PBE0 predicts that zinc-blende AlAs (space group F-43m) (+4.5% uniaxial strain along [001]) has a calculated E_g of 2.62 eV. Experimentally, unstrained AlAs (zincblende, F-43m) has a band gap of 2.13 eV (300 K). HSE06@PBE gives the (110) surface plane of cubic ZnTe (space group F-43m) (thickness t = 12.7 Å) a calculated E_g of 2.59 eV. In the lab, bulk ZnTe (F-43m) shows a band gap of 2.26 eV. HSE06 with spin-orbit coupling gives tetragonal SbOBr (space group P4/nmm) a calculated E_g of 2.22 eV. DFT-HSE06 gives SrGe2O (space group P63mc) a calculated E_g of 1.29 eV.